We ran r2SCAN+rVV10 on amorphous Ta52Zr48 oxide (remark: a learned potential made the glass) and found that its density is 6.840 g/cm3, its Young's modulus E is 111.139 GPa, its average number of nearest neighbors per cation is 6.141, its average bond distance is 2.051 angstrom and its ΔE_f is -3.310 eV per atom.

When a vacancy on the Ac sublattice in Ac3IS8Si2 [C2/c] (site 8f at 0.2 0.38 0.68) is calculated with r2SCAN+rVV10 with HSE06 band edges (remark: further charges may be stable), the (+1/-1) defect level above the top of the valence band is 0.99 eV, the (+1/-1) defect level below the bottom of the conduction band is 3.02 eV, the (-2/-3) defect level above the top of the valence band is 1.67 eV and the (-2/-3) defect level below the bottom of the conduction band is 2.34 eV.

We ran r2SCAN+rVV10 on a Ti(0001) coating on Re-ended ReB2(0001) (rhenium diboride type) and found that its metal–substrate distance is 2.25 angstrom.

We ran DFT-HSE06 on AsPSnZn [I2_12_12_1] and found that its calculated smallest valence-to-conduction band separation at the same k-point is 1.14 eV, its calculated band gap including spin-orbit coupling is 1.07 eV and its calculated SOC-corrected minimum direct gap is 1.07 eV.

When In4Ir2Sc5 [Pbam] is calculated with DFT-r2SCAN, the closest Sc–Ir contact distance is 2.64 angstrom, the closest Ir–In contact distance is 2.89 angstrom and the closest Sc–In contact distance is 3.05 angstrom.

We ran DFT-r2SCAN on B3Co7Ho2 [P6/mmm] and found that its total magnetization excluding 4f moments is 5.66 μB per formula unit and its magnetization μ₀M without 4f moments is 0.48 T.

When AgBa3In2Sr3 [P-62m] is calculated with DFT-r2SCAN, the enthalpy of formation is -0.27 eV per atom.

We ran OFR2 on γ-trisilicon tetranitride and found that its enthalpy of formation is -1.03 eV per atom. Experiment gives it a formation enthalpy of -776 kJ/mol, or -1.149 eV/atom (powder, oxide melt drop solution calorimetry).

We ran a Pourbaix diagram (r2SCAN, with tabulated energies of ions and oxides) on CoGa5Ti [P4/mmm] (pH: 7) and found that its ΔG_pbx (pH 7, 1.23 V) is 5.09 eV per atom, its fraction of non-O, non-H atoms dissolved or released as gas at pH 7 and 1.23 V is 0.00 % and its volume of O-bearing solid corrosion products normalized to the volume of material consumed (pH 7, 1.23 V) is 1.8.

When CaInLiLu [F-43m] is calculated with SevenNet-l3i5 (machine-learned potential), the G_Hill is 14.56 GPa, the Young's modulus (Voigt–Reuss–Hill average) is 38.87 GPa, the elastic constant C11 is 49.98 GPa, the elastic constant C12 is 33.93 GPa, the elastic constant C44 is 21.67 GPa and the ν_VRH is 0.335.

We ran PBEsol with spin–orbit coupling on AlIrRhY2 [Imm2] and found that its critical temperature T_c (Coulomb pseudopotential μ* = 0.10) is 0.96 K and its critical temperature T_c (Coulomb pseudopotential μ* = 0.16) is 0.19 K.

We ran DFT-HSE06 on Cu3Au-type MnNi3 (+1% uniaxial strain along [110]) and found that its calculated VBM–CBM gap is 0.00 eV. Measurements on unstrained MnNi3 (ordered fcc, Pm-3m) find a band gap of 0 eV (metallic, no gap).

We ran DFT-r2SCAN on SbTe5 [P2/m] and found that its mean Te–neighbor distance (6 nearest neighbors) is 3.268 angstrom.

We ran r2SCAN+U shifted to the HSE06 gap on ClMoO5PRb [P4/nmm] and found that its refractive index for 589 nm light polarised normal to the c axis is 1.76 and its refractive index n_c at 589 nm is 1.91.

We ran DFT-r2SCAN on cesium zinc orthophosphate (CsZnPO4) [Pna2_1] and found that its hole effective mass along a is 18 m₀ and its c-axis hole mass m_h,c is 21 m₀.

We ran DFT-r2SCAN on TmAu3Al7 [R-3c] and found that its temperature coefficient of resistivity at 300 K is 0.38 % per K, its 77 K resistivity is 2.5 μΩ-cm, its lowest 8 nm nanowire resistivity among the three axes at 300 K is 36 μΩ-cm, its current-weighted carrier mean free path ℓ (300 K) is 16 nm, its Drude lifetime τ_D at T = 300 K is 21 fs and its Wiedemann–Franz estimate of κ_e at T = 300 K is 40 W/m·K.

We ran r2SCAN with spin–orbit coupling on electrons as charge carriers in barium metaborate (BaB2O4) [R-3c] and found that its Seebeck coefficient α for a doping density of 1e+18/cm³ at 600 K is -522 uV/K, its Seebeck coefficient α for a doping density of 1e+19/cm³ at 600 K is -326 uV/K and its Seebeck coefficient α for a doping density of 1e+20/cm³ at 600 K is -145 uV/K.

When AlMo [I41/amd] is calculated with DFT-r2SCAN, the DOS near E_F (about ±0.4 eV) is 0.328 states/eV per atom and the energy difference ΔE with respect to the C2/m phase is -70.04 meV per atom.

We ran PET-OMAD-S (machine-learned potential) on C2Zr3 [R-3c] (remark: without LO-TO splitting) and found that its highest-frequency Γ mode without LO–TO splitting is 560 cm⁻¹.

We ran r2SCAN+rVV10 on TiN(100) [Fm-3m] grown on CsHgF3(100) [Pm-3m] (remark: this method failed a lab check: work of separation) and found that its W_sep is 3.03 J/m2.

When Cu2FeGa4 [I4/mmm] is calculated with DFT-r2SCAN, the average distance from each atom to its closest neighbor is 2.445 angstrom, the unit cell dimension a is 4.027 angstrom, the length of lattice vector c is 11.96 angstrom and the mean Ga-site bond distance (CN = 11) is 2.666 angstrom.

We ran DFT-r2SCAN on O5Pb3Ti [P2_1] and found that its dE_g/dP is -30.4 meV/GPa, its calculated slope of E_g versus the natural logarithm of volume is 0.75 eV, its calculated slope of the minimum direct gap vs. ln(V/V_0) is 0.08 eV and its bulk modulus B is 24.7 GPa.

When Ni12ZnSb3 [P4/mmm] is calculated with DFT-r2SCAN, the volume dependence of the magnetic moment, ∂ln m/∂ln V is 4.70 and the bulk modulus B is 188 GPa.

When Ag3CuSc4 [P4/mmm] is calculated with DFT-r2SCAN, the real relative permittivity (n² − k²) at 633 nm is -2.4 and the absorptive part ε_2 of the complex permittivity for 633 nm light is 6.6.